First-principles data

[r2SCAN meta-GGA] IrPdAl2 in P4/mmm: C_abs/V of a small sphere in water (400–700 nm) = 20 μm²/μm³, C_abs/V of a small sphere in water (700–1350 nm) = 8.8 μm²/μm³
[r2SCAN meta-GGA] La3RhAuO in P21/m: imaginary part of the dielectric constant due to interband transitions at 3 eV = 10, imaginary part of the dielectric constant due to interband transitions at 5 eV = 6.8
[r2SCAN meta-GGA] Ca3NdO4 in Pm-3m: E_form = -3.09 eV/atom
[r2SCAN meta-GGA] Rh2MnAl in Fm-3m, (111) surface, ending in Mn over Rh and, on the other side, ending in Rh over Al: γ_avg = 2.44 J/m², half the trace of the mean surface stress tensor (tensile positive) = 2.6 N/m
[r2SCAN+D4] half-Heusler HfPtSn: cell parameter a = 6.332 Å [measured: a = 6.31 Å (diffraction)]
[r2SCAN meta-GGA] KLiTiO3 in Cmcm: average Bader charge of K = 0.83 e, average Bader charge of Li = 0.91 e, average Bader charge of Ti = 2.21 e, average Bader charge of O = -1.32 e
[r2SCAN meta-GGA] CuPtSe4 in P2/m: Bader volume averaged over Cu sites = 13.4 Å³, Bader volume averaged over Pt sites = 17.8 Å³, Bader volume averaged over Se sites = 23.4 Å³
[r2SCAN meta-GGA] PbTcO3 in I4/mcm: highest magnetic moment on any atom = 1.52 μB, μ_0M = 0.00 T, energy of the lowest non-ferromagnetic order relative to the ferromagnetic state = -315 meV per magnetic atom
[r2SCAN+rVV10] Ba4SiAs4 in P42/nmc: energy above the convex hull = 31 meV atom⁻¹, cohesive energy per atom = 4.09 eV/atom, ρ = 4.92 g/cm³
[r2SCAN shifted to the HSE06 gap + spin-orbit coupling] C6H8I4N4Pb in C2/c: calculated blueshift of the absorption onset from the bandgap = 0.00 eV, direct absorption onset at α = 10 μm⁻¹ = 2.43 eV, α_direct at λ = 589 nm = 2.2 per μm, ideal solar conversion efficiency of a 0.5 micron thick PV cell without phonon-assisted absorption = 26.9 %
[r2SCAN meta-GGA] Sc2Ge2O7 in P2_1/c: ρ = 4.26 g/cm³, energy relative to competing phases = 20 meV atom⁻¹, cohesive energy per atom = 6.00 eV/atom
[r2SCAN meta-GGA] La2Rh4Sb3Te in P-4m2: DOS at the Fermi level = 0.66 per eV per atom
[HSE06 + spin-orbit coupling] AlAs/GaAs heterostructure on a (001) GaAs substrate: conduction band offset ΔE_c (positive if lower in AlAs) = -0.0799 eV, valence band offset ΔE_v (positive if lower in GaAs) = -0.587 eV, calculated band gap of AlAs = 1.97 eV, calculated band gap of GaAs = 1.30 eV [measured: the interface of AlAs with GaAs: valence band offset 0.4 eV (in size, film, (110) face, GaAs grown on AlAs, MBE at 580 C); the interface of GaAs with AlAs: conduction band offset 0.29 eV (AlAs's edge is the higher, 300 K)]
[r2SCAN+rVV10] Tl3PS4 in Pnma, 300 K: phonon frequency at which cumulative κ_lat reaches 50% of the total = 18 cm⁻¹, phonon frequency at which cumulative κ_lat reaches 90% of the total = 103 cm⁻¹
[PET-OMat-S (machine-learned potential)] WCu4Al3 in P4/mmm: average volume per atom = 13.3 Å^3/atom
[r2SCAN meta-GGA] amorphous Tm0.8Nb0.2O1.7/InP interface (remark: a learned potential made the glass; this method failed its lab check): insulator density = 8.161 g/cm³, gate dielectric optical permittivity ε_opt = 4.004
[r2SCAN meta-GGA] Ca2Ni12Si7 in P-6: free-carrier plasma energy without interband screening = 2.53 eV, lowest of the three principal unscreened plasma energies = 2.02 eV, lowest-energy plasmon = 17.76 eV, plasmonic FOM (−Re ε/Im ε) at 633 nm = 0.21, solar absorptance α_s (opaque) = 40 %, light transmittance τ_v of a 10 nm layer = 30 %
[rev-vdW-DF2] Hf2TiS6 in P-31m: average volume per atom = 20.9 Å^3/atom
[HSE06 + spin-orbit coupling] Mg2ZnSeS2 in Cmc2_1, mobile electrons: maximum power factor per unit relaxation time (PF/τ) at 300 K = 1.9 ×10¹⁰ W/(m K² s), maximum power factor per unit relaxation time (PF/τ) at 600 K = 5.4 ×10¹⁰ W/(m K² s), maximum power factor per unit relaxation time (PF/τ) at 900 K = 9.6 ×10¹⁰ W/(m K² s)
[r2SCAN+rVV10] P-3m1 BaMg2P2 (10-11) with a P2_12_12 Pd7Se4 (010) overlayer (remark: this method failed a lab check: work of separation): work of separation per unit area = 1.81 J/m²
[r2SCAN+rVV10] Ta4Pd3Se12 in C2/m: E_form = -0.75 eV/atom
[r2SCAN meta-GGA] D023 HfAl3, (001)-oriented surface, terminated by 2 Al over Al: E_vac − E_F = 4.22 eV
[r2SCAN meta-GGA] Fr3PdF5 in P4/mbm: energy above the convex hull = 0.0 meV atom⁻¹, ρ = 6.57 g/cm³, SOC-corrected formation energy = -2.434 eV/atom
[HSE06 + spin-orbit coupling] ZrGeTe4 in Cmc21, electrons: absolute Seebeck coefficient S(T = 900 K) at doping level N = 1e+18 cm⁻³ = -181 μV K⁻¹, absolute Seebeck coefficient S(T = 900 K) at doping level N = 1e+19 cm⁻³ = -407 μV K⁻¹, absolute Seebeck coefficient S(T = 900 K) at doping level N = 1e+20 cm⁻³ = -243 μV K⁻¹, absolute Seebeck coefficient S(T = 900 K) at doping level N = 1e+21 cm⁻³ = -86 μV K⁻¹